Calculations on NaCl-type HgSe with r2SCAN yield a nearest-neighbour Hg–Se distance of 2.87 Å.
As measured, ScAlO3 (Pnma) has a volume of 9.30 Å³/atom (293 K, diffraction). Calculations on ScAlO3 (P63mc) with r2SCAN yield an atomic volume of 10.4 Å³ per atom.
Calculations on RaAl2Se4 (I422) with r2SCAN+rVV10 yield an electric field gradient (EFG) Vzz at radium nuclei of 13.4 ×10²¹ V/m², an EFG asymmetry (Ra) of 0.00, an electric field gradient (EFG) Vzz at aluminum nuclei of -0.59 ×10²¹ V/m², an EFG asymmetry (Al) of 0.50, a magnitude of CQ(Al) of 2.09 MHz and a highest NQR transition frequency for Al of 0.599 MHz.
Calculations on NaCdPO4 (Pnma) with r2SCAN yield a slope of Eg versus pressure of 59.3 meV/GPa, a computed V(dE_g/dV) of -5.18 eV, a computed volume deformation potential of the minimum direct band gap of -5.18 eV and a bulk modulus under hydrostatic loading of 87.4 GPa.
Calculations on B2 HfRu (Pm-3m) with r2SCAN yield a L* of 76, a CIELAB a* (+ red, − green) of 1, a CIELAB b* of 5 and a colour coordinate C* (CIELAB) of 5.
Calculations on Ba2ZnIn7 (P-4m2) with r2SCAN yield a nearest-neighbour spacing d(In–In) of 2.85 Å, a nearest-neighbour Zn–In distance of 2.88 Å and a nearest-neighbour Ba–In distance of 3.76 Å.
With HSE06, we obtain for the H interstitial in Tm4O4(BO3)Cl (P21/c) (remark: 4f levels left out) a (+/−) defect level above the top of the valence band of 3.69 eV and a (+/−) defect level below the bottom of the conduction band of 2.84 eV.
With r2SCAN with HSE06 band edges, we obtain for antisite Zr on the Ca sublattice in CaZr2TeO8 (Cmmm) (in the growth that favours it most) (remark: further charges may be stable) a formation energy ΔEf with the Fermi level at the center of the bandgap of 0.09 eV.
With HSE12, we obtain for the Sc5Si2Te2 (110) surface (Cmce) (12.9 Å film) a computed electronic band gap of 0.00 eV.
With r2SCAN, we obtain for Pa6PS5 (C2/m) a nearest-neighbour Pa–S distance of 2.76 Å and a nearest-neighbour Pa–P distance of 2.77 Å.
With r2SCAN, we obtain for ScCoPdSn (F-43m) a reflectance dip wavelength of 390 nm and a reflectivity at the dip wavelength of 38 %.
Calculations on Rb4NpPu3S8 (R-3m) with r2SCAN+rVV10 yield a net magnetic moment μ of 1.19 Bohr magnetons per atom.
Calculations on ZrP2O6H2 (P-3m1) (+0.8% biaxial strain in the (0001) plane) with HSE06+BSE yield a lowest direct exciton binding energy of 1.145 eV and a refractive index at λ = 589 nm from the Bethe–Salpeter equation of 1.825.
Calculations on RbBaI3 (R-3) with HSE06 yield a computed lowest direct bandgap of 5.09 eV.
With r2SCAN+rVV10 with HSE06 band edges, we obtain for an orthorhombic TcP3(100)/trigonal MgAl2C2(10-11) junction a valence band step from MgAl2C2 to TcP3 of 0.763 eV and a conduction band step from MgAl2C2 to TcP3 of -0.813 eV.
With PET-OMAD-S (machine-learned potential), we obtain for Rb3KHg2Pb2 (Pm) an atomic volume of 40.6 Å³ per atom.
With r2SCAN, we obtain for VCrC (P3m1) a magnitude of CQ(Cr) of 8.78 MHz, a highest NQR transition frequency for Cr of 4.39 MHz and an electric field gradient (EFG) Vzz at carbon nuclei of 0.04 ×10²¹ V/m².
With r2SCAN+U shifted to the HSE06 gap, we obtain for NiAu2GaO6 (C2/c) a refractive index n for 589 nm light polarised normal to (001) of 2.54, an index of refraction for b-polarized light (589 nm) of 3.11 and a real part of the refractive index for E ∥ a at 589 nm of 3.13.
With r2SCAN+rVV10, we obtain for Sn4BiSbTe2 (P2/m) a ħω_p of 6.57 eV, an rms Fermi velocity ⟨v_F²⟩^(1/2) of 9.11 ×10⁵ m/s, a bulk resistivity × electron mean free path of 11.2 ×10⁻¹⁶ Ω m², a lowest Drude plasma frequency of 6.09 eV, a maximum plasma frequency of 6.93 eV and a ρλ product along the best axis of 10.6 ×10⁻¹⁶ Ω m².
With r2SCAN, we obtain for La6Cu6O17 (C2/m) a C11 of 190 GPa, a C12 of 89.3 GPa, a C13 of 83.9 GPa, a C22 of 231 GPa, a C23 of 89.7 GPa and a C33 of 201 GPa.
With PBEsol+DMFT, we obtain for a Zr-on-Ca substitution in CaMgNi2In4 (Amm2) (1 in 4) a largest paramagnetic-state d-shell local moment at long times of 0.042 μ_B and a highest instantaneous on-site magnetic moment of the d electrons of 0.964 μ_B.
As measured, KN3 (I4/mcm) has a bulk modulus of 18.6 GPa. With r2SCAN, we obtain for tetragonal KN3 a K0 of 24 GPa.
With r2SCAN+rVV10, we obtain for CdZn4Te5 (P3m1) (at 300 K) a lattice thermal conductivity along the a axis of 6.8 W m-1 K-1, a κL along b of 6.8 W m-1 K-1 and a lattice part of the thermal conductivity along c of 4.0 W m-1 K-1.
Calculations on CsBiCo2Br8 (R-3) with r2SCAN+U+rVV10 yield an effective mass of electrons in the (001) plane of 8.2 mₑ.